Al16Pt7Ti6 (space group Fm-3m, cubic) by r2SCAN => bulk modulus 153 GPa
Ag5BaY4 (space group P4/mmm, tetragonal) by r2SCAN => bulk modulus 59 GPa
Ti4PSe5 (space group C2/m) by r2SCAN => bulk modulus 69 GPa
fluorite-type CoSi2 (space group Fm-3m, cubic) by r2SCAN => bulk modulus 198 GPa [experiment: CoSi2 (Fm-3m): bulk modulus = 158 GPa (298 K, 660 A film on Si(100), from fitted C11 and C12, Brillouin scattering)]
Al3CuP2Se2 (space group P-4m2, tetragonal) by LDA => bulk modulus 85 GPa
Mo2Ta9Tc9 (space group Pmmm, orthorhombic) by r2SCAN => bulk modulus 272 GPa
Ti10Ge3Si3 (space group P-62m) by r2SCAN => bulk modulus 143 GPa
Lu2Te3 (space group Fddd, orthorhombic) by r2SCAN+rVV10 => bulk modulus 39 GPa
CaIr2Sb2 (space group P4/nmm, tetragonal) by r2SCAN => bulk modulus 128 GPa
GaPt5 (space group Cmmm, orthorhombic) by r2SCAN => bulk modulus 250 GPa
K3O7Si2Tb (space group P63/mcm, hexagonal) by r2SCAN => bulk modulus 96 GPa
C6HfTa2V3 (space group P4mm, tetragonal) by PBEsol => bulk modulus 303 GPa
AlIr2Mg (space group P4/mmm, tetragonal) by PET-OMat-S (machine-learned potential) => bulk modulus 174 GPa
Ca2Ge3Ir4Ta (space group P-4m2, tetragonal) by r2SCAN => bulk modulus 147 GPa
CoFeNi (space group Pnma, orthorhombic) by PBEsol => bulk modulus 222 GPa [experiment: CoFeNi (alloy, Fm-3m): bulk modulus = 177 GPa (from single-crystal sound velocities)]
CaCuO6Se2 (space group C2/c, monoclinic) by r2SCAN+U => bulk modulus 58 GPa